Benchmark for Na (Im-3m)

Band gap
- calculated, PBE+D4: 0.00 eV
- calculated, rev-vdW-DF2: 0.00 eV
- calculated, r2SCAN: 0.00 eV
- calculated, LDA (VWN): 0.00 eV
- calculated, LDA: 0.00 eV
- calculated, vdW-DF3-opt1: 0.00 eV
- calculated, revTPSS: 0.00 eV
- calculated, PBEsol: 0.00 eV
- calculated, HSE06: 0.00 eV
- calculated, r²SCAN+D4: 0.00 eV
- calculated, PBEsol+SOC: 0.00 eV
- calculated, mBEEF: 0.00 eV
- calculated, PBE: 0.00 eV
- calculated, TPSS: 0.00 eV
- measured: 0 eV (bcc, a metal, no gap)

C44
- calculated, AM05: 6.98 GPa
- calculated, PBE: 6.15 GPa
- calculated, revPBE+D3: 7.3 GPa
- calculated, MACE-MPA-0 (machine-learned potential): 6.01 GPa
- calculated, PET-OMAD-S (machine-learned potential): 6.13 GPa
- calculated, PBEsol: 6.35 GPa
- calculated, r2SCAN: 6.3 GPa
- calculated, PBE+D4: 6.21 GPa
- calculated, HSE06: 6.2 GPa
- calculated, PBEsol+D3(BJ): 7.64 GPa
- calculated, WC: 6.22 GPa
- calculated, LDA: 7.05 GPa
- calculated, RPBE: 5.7 GPa
- calculated, revPBE: 5.7 GPa
- measured: 4.19 GPa (cubic, single crystal, 299 K)
- measured: 4.3 GPa (single crystal, 298 K)

Lattice constant a
- calculated, HSE06+D3: 4.052 Å
- calculated, HSEsol: 4.201 Å
- calculated, BLYP: 4.206 Å
- calculated, PBE0: 4.224 Å
- calculated, HSE06: 4.224 Å
- calculated, AM05: 4.211 Å
- calculated, MS2: 4.195 Å
- calculated, LDA: 4.053 Å
- calculated, r²SCAN+D4: 4.22 Å
- calculated, optB88-vdW: 4.159 Å
- calculated, PBE: 4.199 Å
- calculated, r2SCAN: 4.225 Å
- calculated, PBEsol: 4.172 Å
- calculated, r²SCANh: 4.224 Å
- measured: 4.29 Å (bcc, 298 K)
- measured: 4.291 Å (cI2)
- measured: 4.291 Å (bcc)

Bulk modulus
- calculated, r²SCAN+rVV10: 7.86 GPa
- calculated, PBEsol: 7.88 GPa
- calculated, r²SCAN+D3: 8.22 GPa
- calculated, r²SCAN+D4: 7.75 GPa
- calculated, PBE: 7.77 GPa
- calculated, r²SCAN, Reuss's bound at 300 K: 6.58 GPa
- calculated, LDA: 9.23 GPa
- calculated, HSE06: 7.61 GPa
- calculated, r2SCAN: 7.71 GPa
- calculated, PBEsol+D3(BJ): 9.72 GPa
- calculated, vdW-DF2: 8.17 GPa
- calculated, MACE-MPA-0 (machine-learned potential): 7.32 GPa
- calculated, optB86b-vdW: 7.63 GPa
- calculated, r²SCANh: 7.76 GPa
- measured: 6.3 GPa (293 K)

Plasma energy
- calculated, PBEsol+D3(BJ): 6.321 eV
- calculated, AM05: 5.952 eV
- calculated, r²SCAN+D3(BJ): 6.135 eV
- calculated, PBE: 6.018 eV
- calculated, rVV10: 6.179 eV
- calculated, PBE+D3(BJ): 6.265 eV
- calculated, r²SCAN+D3(BJ)-ATM: 6.22 eV
- calculated, LDA: 6.272 eV
- calculated, RPBE: 6.049 eV
- calculated, PW91: 6.173 eV
- calculated, r2SCAN: 6.114 eV
- calculated, PBEsol: 6.03 eV
- calculated, optB88-vdW: 6.255 eV
- calculated, vdW-DF3-opt1: 6.127 eV
- measured: 5.91 eV (from optical plasma edge, core polarisation neglected)
- measured: 5.71 eV (bcc, optical)

Electron-phonon coupling
- calculated, r2SCAN: 0.163
- calculated, PBEsol: 0.182
- measured: 0.16 (recommended thermodynamic lambda)

Resistivity at 300 K
- calculated, r2SCAN: 3.01 μΩ cm
- calculated, PBEsol: 3.594 μΩ cm
- measured: 4.2 μΩ cm (DC)
- measured: 4.3 μΩ cm (273 K)
- measured: 4.27 μΩ cm (bcc, 273 K)
- measured: 4.75 μΩ cm (298 K)

Poisson's ratio
- calculated, SCAN: 0.342
- calculated, PBE+D3(BJ): 0.33
- calculated, r²SCAN+D3: 0.332
- calculated, LDA: 0.347
- calculated, MS2: 0.32
- calculated, PBEsol: 0.341
- calculated, revPBE+D3: 0.327
- calculated, SevenNet-0 (machine-learned potential): 0.355
- calculated, PBE: 0.344
- calculated, RPBE: 0.339
- calculated, AM05: 0.296
- calculated, optB88-vdW: 0.309
- calculated, BLYP: 0.315
- calculated, r2SCAN: 0.334
- measured: 0.34 (bcc, 298 K)
- measured: 0.315 (bcc, 90 K)
- measured: 0.342 (bcc)

Young's modulus
- calculated, PBEsol+SOC: 7.45 GPa
- calculated, PBEsol: 7.53 GPa
- calculated, r²SCAN+D4: 7.8 GPa
- calculated, PBE+D4: 7.37 GPa
- calculated, LDA: 8.44 GPa
- calculated, PET-MAD-S 1.6 (machine-learned potential): 9.02 GPa
- calculated, optB86b-vdW: 6.95 GPa
- calculated, vdW-DF: 10.72 GPa
- calculated, SevenNet-0 (machine-learned potential): 5.97 GPa
- calculated, r2SCAN: 7.66 GPa
- calculated, BLYP: 6.35 GPa
- calculated, WC: 7.36 GPa
- calculated, SCAN: 6.94 GPa
- calculated, PBE: 7.3 GPa
- measured: 6.8 GPa (bcc)
- measured: 6.79 GPa (bcc)
- measured: 3.9 GPa (polycrystal, 295 K, nanoindentation)

Cohesive energy
- calculated, r²SCAN+rVV10: 1.13 eV/atom
- calculated, r2SCAN: 1.08 eV/atom
- measured: 25.98 kcal/mol, or 1.127 eV per atom (heat of sublimation at 298 K)